According to r²SCAN, rhombohedral InGa3PAs3 (R3m, No. 160) (+2% uniaxial strain along [1-100]) has a cell volume per atom of 24 Å³/atom.
At the MACE-MPA-0 (machine-learned potential) level, Y6C3Se2S (C2/m) (at 1.5 GPa) shows a cell volume per atom of 20 Å³/atom.
According to GGA-PBEsol, orthorhombic In4P3Sb (Pmm2, No. 25) has a cell volume per atom of 27 Å³/atom.
At the OFR2 level, Hf3AuN (Pm-3m) (-1% biaxial strain in the (110) plane) shows a cell volume per atom of 16 Å³/atom.
According to r²SCAN, rhombohedral SrTc2O8 (R-3, No. 148) has a cell volume per atom of 16 Å³/atom.
According to GGA-PBEsol, orthorhombic InAlPAs (Pmm2, No. 25) (-1.5% uniaxial strain along [001]) has a cell volume per atom of 24 Å³/atom.
At the LDA level, trigonal CsKHgF6 (P3m1, No. 156) shows a cell volume per atom of 15 Å³/atom.
According to GGA-PBEsol, rhombohedral Mg2ZrTiO6 (R3, No. 146) (2 + 2 superlattice) has a cell volume per atom of 11 Å³/atom.
At the r²SCAN level, Zr2Pd2Al (P4/mbm) shows a cell volume per atom of 19 Å³/atom.
At the GGA-PBEsol level, tetragonal Mg4RuAg3 (P4/mmm, No. 123) shows a cell volume per atom of 17 Å³/atom.
According to r²SCAN+rVV10, tetragonal CsNa2Pu2Br7 (I4/mmm, No. 139) has a cell volume per atom of 34 Å³/atom.
At the GGA-PBEsol level, tetragonal Na4OBrI (I4mm, No. 107) shows a cell volume per atom of 23 Å³/atom.
According to r²SCAN, hexagonal Ba7SiO4(BO3)3Br (P63mc, No. 186) has a cell volume per atom of 16 Å³/atom. As measured, it has a volume of 16.14 Å³/atom (296 K, diffraction).
At the r²SCAN level, cubic Ti2GaAl (Fm-3m, No. 225) shows a cell volume per atom of 16 Å³/atom.
According to r²SCAN+rVV10, BaLaCuSe2S (Cmcm) has a cell volume per atom of 26 Å³/atom.
According to PET-OMat-S (machine-learned potential), tetragonal Nb4Co3PtSi8 (I-42m, No. 121) has a cell volume per atom of 14 Å³/atom.
At the r²SCAN level, orthorhombic SrBeAs2 (Fmm2, No. 42) shows a cell volume per atom of 21 Å³/atom.
At the r²SCAN level, orthorhombic CaSn5 (Immm, No. 71) shows a cell volume per atom of 28 Å³/atom.
According to HSE, orthorhombic BaAu2SiTe4 (I222, No. 23) has a cell volume per atom of 34 Å³/atom.
According to HSE06+D3(BJ), C4N6 (Cmce) (at 2 GPa) has a cell volume per atom of 12 Å³/atom. In experiments on C4N6 (Cmce) at ambient pressure, the volume is 14.21 Å³/atom (150 K, diffraction).
According to r²SCAN, trigonal BaY2ZrTe6 (P-31m, No. 162) has a cell volume per atom of 41 Å³/atom.
At the r²SCAN level, Hf6CN2 (C2/m) shows a cell volume per atom of 16 Å³/atom.
According to GGA-PBEsol, LuCuS2 (P3m1) has a cell volume per atom of 19 Å³/atom. When LuCuS2 (Pnma) is measured, the volume is 20.06 Å³/atom (diffraction).
According to HSE, orthorhombic Sr2Ti3O8 (Cmmm, No. 65) has a cell volume per atom of 12 Å³/atom.